Computed values

Task: estimate the DFT (r2SCAN) result for Pa₂GeAs₃ [P4̄m2].
Answer: cell volume per atom 21.8 Å^3/atom

Task: estimate the DFT (r2SCAN) result for Ag₂Au₆Zn₃ [C2/m].
Answer: cell volume per atom 16.5 Å^3/atom

Q: What does DFT (r2SCAN) give for ordered Sr₂.₅Ca₀.₅Cd₂ [P4/mmm] ((001) plane strained biaxially by +2%)?
A: The cell volume per atom is 37.0 Å^3/atom.

Task: estimate the DFT (r2SCAN) result for LiBaB₉O₁₅ [R3c].
Answer: cell volume per atom 11.5 Å^3/atom
Experiment gives it a volume of 11.40 Å³/atom (290 K, diffraction).